First-principles data

HSE06 hybrid DFT gives the point defect Te<sub>Al</sub> in amorphous O-Al-Mg (28.6 at.% Al and 14.3 at.% Mg, balance O) (site-averaged) (remark: this method missed its lab check; a learned potential made the glass; often inside a band) an unrelaxed charge transition level from E<sub>VBM</sub>, +2 → +3 in the +2 geometry of -0.58 eV, a vertical charge transition level below the CBM, charge +2 to +3 of 5.76 eV, an unrelaxed charge transition level from E<sub>VBM</sub>, +1 → +2 in the +1 geometry of -0.43 eV, a vertical charge transition level below the CBM, charge +1 to +2 of 5.64 eV, an unrelaxed charge transition level from E<sub>VBM</sub>, +1 → 0 in the +1 geometry of 5.60 eV and a vertical charge transition level below the CBM, charge +1 to 0 of -0.43 eV.

r2SCAN+rVV10 gives C<sub>22</sub>H<sub>28</sub>Cl<sub>6</sub>O<sub>9</sub> (R3m, no. 160) an electron effective mass m* of 33.00 m_0.

HSE06+SOC predicts that hole transport in Al<sub>2</sub>BiSb (I-42d, no. 122) has a highest power factor normalised by the relaxation time at room temperature of 4.7 ×10¹⁰ W/(m K² s), a highest power factor normalised by the relaxation time at 600 K of 13 ×10¹⁰ W/(m K² s) and a highest power factor normalised by the relaxation time at 900 K of 25 ×10¹⁰ W/(m K² s).

r2SCAN+SOC gives KScH<sub>2</sub>As<sub>2</sub>O<sub>8</sub> (C2/c, no. 15) a valence-band spin splitting Δ<sub>v</sub> of 0.00 meV, a valence-band spin-splitting coefficient α of 0.00 eV Å, a spin splitting Δ<sub>CB</sub> of 0.00 meV and a CB spin-splitting coefficient α of 0.00 eV Å.

HSE06 hybrid DFT predicts that a (001) slab of La<sub>4</sub>Y<sub>4</sub>Sc (I4/mmm, no. 139) (thickness t = 10.1 Å) has an E<sub>vac</sub> − E<sub>F</sub> of 2.64 eV.

r2SCAN meta-GGA gives MgCuAu6 (P4/mmm) a L* value of 82, an a* value of 19, a CIE b* of 14 and a CIE 1976 a,b chroma of 23.

r2SCAN+rVV10 with HSE06 band edges predicts that PdCoO<sub>2</sub>(01-12) (R-3m) deposited on MoO<sub>3</sub>(100) (Pnma) (remark: this method failed a lab check: a barrier's change between two metals on one substrate) has a Φ<sub>Bn</sub> of 0.26 eV and a Φ<sub>Bp</sub> of 2.94 eV.

As measured, LaCuOS (P4/nmm) has a band gap of 3.1 eV. an optimally tuned hybrid with spin-orbit coupling predicts that LaCuOS (P4/nmm, no. 129) (at the r2SCAN geometry) has a calculated E<sub>g</sub>^dir of 3.17 eV.

r2SCAN meta-GGA predicts that Zr<sub>4</sub>AgGa (I422, no. 97) (-2.4% axial strain along [100] at fixed cross-section) has a lowest optical phonon frequency at Γ (imaginary shown as negative) of 99.70 cm⁻¹.

AFQMC on the volume (with the RPA's size correction) predicts that MgBe2Se3 (Cc) has a bulk modulus from auxiliary-field quantum Monte Carlo of 70.1 GPa, a V<sub>AFQMC</sub> of 19.65 Å³/atom and a volume correction ΔV/V from AFQMC of -1.4 %.

r2SCAN+rVV10 gives a ZnS(100) (F-43m)/AlP(100) (F-43m) junction, coincidence cell 2 a shortest cross-interface distance d<sub>min</sub> of 2.31 angstrom.

r2SCAN with HSE06 band edges predicts that Yb<sub>3</sub>Ge<sub>5</sub>/AlAs(001) (remark: this method failed a lab check: a barrier's change between two contacts on one III–V crystal; this method failed a lab check: a barrier's change between two nitrides or other such compounds on Si or Ge) has a Φ<sub>Bn</sub> of 0.56 eV and a Φ<sub>Bp</sub> of 1.44 eV.

r2SCAN meta-GGA gives a (001) slab of Ho<sub>2</sub>CuGe<sub>6</sub> (Amm2, no. 38) (terminated by 2 Ge over 2 Ge and Cu) an E<sub>vac</sub> − E<sub>F</sub> of 4.39 eV.

r2SCAN meta-GGA gives TiIrPt<sub>2</sub> (P4/mmm, no. 123) an elastic stiffness C11 of 433 GPa, an elastic stiffness C12 of 206 GPa, an elastic stiffness C13 of 206 GPa, an elastic stiffness C33 of 433 GPa, an elastic stiffness C44 of 183 GPa and an elastic stiffness C66 of 173 GPa.

DFT (PBEsol) gives KLi<sub>2</sub>IrH<sub>6</sub> (P-3m1, no. 164) an electron effective mass m* of 0.56 m_0.

HSE06 hybrid DFT gives ordered Mo<sub>0.75</sub>W<sub>0.25</sub>N (P-6m2, no. 187) a near-Fermi-level density of states (DOS, window half-width ≈ 0.2 eV) of 0.373 states/eV per atom.

r2SCAN meta-GGA gives ThPd2Ge2 (I4/mmm) a modulus of elasticity in shear of 49 GPa and an E-modulus of 131 GPa.

As measured, C6H4S4 (P21/c) at ambient pressure has a volume of 13.96 Å³/atom (150 K, diffraction). r2SCAN+D3(BJ) predicts that C<sub>6</sub>H<sub>4</sub>S<sub>4</sub> (P2<sub>1</sub>/c, no. 14) (pressurized to 6 GPa) has a V/N of 10.9 Å³/atom.

HSE06 hybrid DFT predicts that VRh7 (Fm-3m) has a compression modulus of 293 GPa.

r2SCAN meta-GGA gives BaNi<sub>3</sub> (R-3m, no. 166) a slope of ln(magnetic moment) vs. ln(volume) of 5.77 and an incompressibility K of 75.2 GPa.

DFT (PBEsol) gives MgHgS2 (P3m1) a ΔH<sub>f</sub> of -0.79 eV per atom.

r2SCAN meta-GGA gives the Mössbauer hyperfine parameters of 119Sn in Rh<sub>4</sub>Sn<sub>3</sub>Sb (Pm, no. 6) an average isomer shift relative to CaSnO<sub>3</sub> or SnO<sub>2</sub> of 1.74 mm/s.

r2SCAN+rVV10 with HSE06 band edges gives Ag<sub>2</sub>GeS<sub>3</sub>(110) (Cmc2<sub>1</sub>) on BaZrN<sub>2</sub>(001) (P4/nmm) a valence band offset (Ag<sub>2</sub>GeS<sub>3</sub> relative to BaZrN<sub>2</sub>) of -0.55 eV and a conduction band offset (Ag<sub>2</sub>GeS<sub>3</sub> relative to BaZrN<sub>2</sub>) of -0.91 eV.

WC predicts that BaMgSbH (P3m1) has a calculated band-gap energy of 1.55 eV.

PET-OMAD-S (machine-learned potential) predicts that YTaAs (I4/mmm) (+2.25% biaxial strain in the (001) plane, other dimensions held) (remark: without LO-TO splitting) has a top zone-centre optical mode of 198 cm⁻¹.

r2SCAN meta-GGA predicts that ordered HfSb<sub>0.5</sub>As<sub>0.5</sub> (P6<sub>3</sub>/mmc, no. 194) has a compression modulus of 121 GPa.

DFT (PBEsol) predicts that CuScSn (P63mc) (on the lattice of CuTiSn) has a lowest optical phonon frequency at Γ (imaginary shown as negative) of 112.0 cm⁻¹.

r2SCAN meta-GGA gives SrBi<sub>2</sub>SnO<sub>6</sub> (R3, no. 146) a calculated E<sub>g</sub>^dir of 3.45 eV and a calculated band gap including spin-orbit coupling of 2.82 eV.

r2SCAN meta-GGA gives Mg<sub>6</sub>PtAg<sub>3</sub> (P2<sub>1</sub>/m, no. 11) a density of states at the Fermi level of 0.27 per eV per atom.

Tersoff (force field) gives 15R-SiC (R3m) (-0.8% biaxial strain in the (11-20) plane) a lowest optical phonon frequency at Γ (imaginary shown as negative) of 193.7 cm⁻¹.

r2SCAN meta-GGA predicts that Mg<sub>4</sub>IrPdSi<sub>2</sub> (P-6m2, no. 187) has a V/N of 16.8 Å³/atom.

DFT (PBEsol) gives the point defect Ir<sub>S</sub> in InS (Pnnm, no. 58) (on 1 of 16 sublattice sites) an energy of substitution of 2.68 eV.